DFT results

HSE06, on the structure from r2SCAN+rVV10, of the electrons alone, at long wavelengths predicts that TiSn₃O₅ [No. 146] has an optical birefringence from the HSE06 hybrid functional of 0.013 and a n (HSE06) of 2.376. r2SCAN+rVV10 gives KEuI₃ [No. 63] a V/N of 41.7 Å3/atom. HSE predicts that YNiPuO6 [P-31c] has a max abs(m) in Ni atomic spheres of 1.70 μ_B, a max abs(m) in Pu atomic spheres of 1.35 μ_B and a max abs(m) in O atomic spheres of 0.14 μ_B. r²SCAN gives BaBi₂HfO₆ [No. 146] (under +0.75% shear between [0001] and [11̄00]) a strain-induced change in total energy of 0.055 meV/atom and a shearing stress (τ) of 0.145 GPa. r²SCAN predicts that Y₂CuIn₃ [No. 156] has a Bader partial charge averaged over Y sites of 1.57 e, a Bader partial charge averaged over Cu sites of -0.80 e and a Bader partial charge averaged over In sites of -0.78 e. r²SCAN predicts that Sr6GaRu2O12 [C2/m] has a total magnetic moment per atom of 0.24 μ_B/atom. r²SCAN gives Y2Ir2Al3 [C2/m] a heat of formation of -0.95 eV/atom. r2SCAN+U gives Mn₄SiO₁₀ [No. 136] (remark: not an altermagnet) a spin polarisation of the current along its most favourable direction of 0.00 %, a maximal altermagnetic spin-splitting energy of 0.00 eV and an average altermagnetic spin splitting of 0.000 eV. r2SCAN with HSE06 band edges predicts that a copper antisite on the silver site in AgCu₂PSe₄ [No. 121] (defect formation energy minimized over growth conditions) has a formation energy with the Fermi level at midgap of 0.14 eV. r²SCAN gives Ca2Pd5In [I4/mmm] a bulk elastic modulus of 104 GPa. r²SCAN gives HfZrCoIr [No. 216] a reflectivity (450 nm) of 44 %, a reflectivity (550 nm) of 44 %, a reflectivity (633 nm) of 43 % and a reflectivity (650 nm) of 43 %. r²SCAN predicts that CuGaGeTe₄ [No. 82] has a lattice thermal conductivity along the a axis at room temperature from the Boltzmann transport equation with r2SCAN of 4.96 W/(m·K), a b-axis κl at room temperature obtained by solving the BTE with the r²SCAN functional of 4.96 W/(m·K), a κL,c(300 K) from DFT (r2SCAN) + phonon BTE of 4.91 W/(m·K), a Λ50 at room temperature (phonon BTE, r2SCAN) of 81.3 nm, a r2SCAN-BTE orientationally averaged lattice thermal conductivity at room temperature in the isotopically pure limit of 5.06 W/(m·K) and a four-phonon (4ph) share of scattering among the phonons responsible for heat transport at room temperature from the Peierls–Boltzmann equation in r2SCAN of 8.1 %. r2SCAN and r2SCAN+rVV10 predicts that Ba2Ca2As2O [I4/mmm] has a static relative permittivity of 20.3. LDA gives Ba₂IrO₄ [No. 139] ((110) biaxial strain, ε = +1%) a calculated band-gap energy of 0.00 eV. In the lab, Ba2IrO4 (I4/mmm) shows a band gap of 0.11 eV (film, 295 K, optical absorption edge). r2SCAN+U predicts that Mg3Fe3(AsO4)4 [P21/c] has a total magnetic moment per atom of 0.00 μ_B/atom. r2SCAN+U predicts that MgMnAsO6 [P-31c] has a Mn NQCC (absolute value) of 12.4 MHz, a highest Mn NQR frequency of 3.73 MHz, an electric field gradient (EFG) Vzz at arsenic nuclei of 1.76 ×10²¹ V/m², a (Vxx − Vyy)/Vzz at the As site of 0.00, an As NQCC (absolute value) of 13.2 MHz and a highest As NQR frequency of 6.61 MHz.